{"formula": "orthorhombic YZrSbO₆", "sg": "Pca2₁, No. 29", "case": "non-spin-polarized", "xc": "r2SCAN", "volume [Å³ per atom]": 12.6}
{"formula": "Tl2NpCl6", "sg": "P21/c", "xc": "r2SCAN+U", "mean Bader basin volume (Tl) [Å³]": 32.3, "mean Bader basin volume (Np) [Å³]": 18.1, "mean Bader basin volume (Cl) [Å³]": 33.8}
{"formula": "rock-salt magnesium selenide", "sg": "Fm3̄m, No. 225", "case": "-2.25% [111] uniaxial strain", "xc": "PBE0-1/3", "theoretical band gap [eV]": 3.75, "experiment": "unstrained MgSe (zincblende, F-43m): band gap 4.0 eV"}
{"formula": "hexagonal IrCuGa", "sg": "P6̄m2, No. 187", "xc": "r2SCAN", "unscreened plasma energy of free electrons [eV]": 6.01, "least unscreened plasma energy over polarisations [eV]": 5.16, "lowest plasmon [eV]": 14.47, "plasmonic quality −ε1/ε2 at 633 nm": 0.47, "sunlight absorbed by an opaque piece [%]": 40, "daylight through a 10 nm film [%]": 37}
{"formula": "monoclinic Na₃In(PO₄)₂", "sg": "P2₁/c, No. 14", "xc": "r2SCAN", "volume [Å³ per atom]": 11.8, "experiment": "volume 11.91 Å³/atom (293 K, diffraction)"}
{"formula": "triclinic C₁₆H₁₄Cl₂Mo₂N₆O₅", "sg": "P1̄, No. 2", "xc": "r2SCAN+rVV10", "quadrupole coupling size (Cl) [MHz]": 28.0, "highest NQR line (Cl) [MHz]": 14.1}
{"formula": "SrIn2Al2", "sg": "I4/mmm", "xc": "r2SCAN", "states at the Fermi level [per eV per atom]": 0.24}
{"formula": "InSe", "sg": "C2/m", "case": "-0.75% biaxial strain in the (100) plane", "xc": "PET-MAD-S 1.6+D3(BJ) (machine-learned potential)", "remark": "doubtful: it relaxed to a cell whose proportions differ from the given one's by over 8%", "lowest optical phonon at the zone centre (negative if imaginary) [cm⁻¹]": 57.74}
{"formula": "rhombohedral Zn₂Fe₃RhO₈", "sg": "R3̄m, No. 166", "case": "600 K", "xc": "r2SCAN+U", "cubic forces at classical thermal displacements percent of harmonic": 23, "four phonon percent of heat carrying phonons scattering": 10, "tunnelling percent of conductivity": 6}
{"formula": "half-Heusler ZrRuTe", "xc": "r2SCAN", "remark": "without LO-TO splitting", "highest zone-center phonon [cm⁻¹]": 210}
{"formula": "rhombohedral InSb (indium monoantimonide)", "sg": "R3̄m, No. 166", "xc": "r2SCAN+rVV10", "density [g/cm³]": 5.62, "energy above competing phases [meV/atom]": 47, "cohesive energy [eV/atom]": 2.88, "states at Fermi level [per eV per atom]": 0.08, "experiment": "InSb (zincblende, F-43m): density 5.7751 g/cm³ (300 K), cohesive energy 538 kJ/mol (heat of atomization at 298 K, from thermochemical data)"}
{"formula": "WPd6Ga", "sg": "P4/mmm", "xc": "r2SCAN", "theoretical band gap [eV]": 0.00}
{"formula": "SrGa2(P2O7)2", "sg": "P-1", "case": "(001) surface, ending in half a plane of SrGa over O, from the bulk band edges", "xc": "HSE06", "surface electron affinity [eV]": 0.15}
{"formula": "tetragonal CuSnSb₂", "sg": "I4̄2d, No. 122", "case": "(001) in-plane biaxial strain of -1.5%", "xc": "PBEsol", "density of states within about 0.2 eV of the Fermi level [states/eV per atom]": 0.500, "energy relative to the unstrained cell [meV/atom]": 1.317, "mean in-plane stress, positive in tension [GPa]": -0.487}
{"formula": "alpha-hexacelsian (barium aluminum silicate)", "xc": "r2SCAN", "density [g/cm³]": 3.28, "energy above competing phases [meV/atom]": -46, "cohesive energy [eV/atom]": 6.45, "experiment": "BaAl2Si2O8 (celsian, C2/c): density 3.35 g/cm³"}
{"formula": "Hf5Al2C3", "sg": "R-3m", "case": "(10-11) surface", "xc": "r2SCAN", "surface energy [J/m²]": 2.26}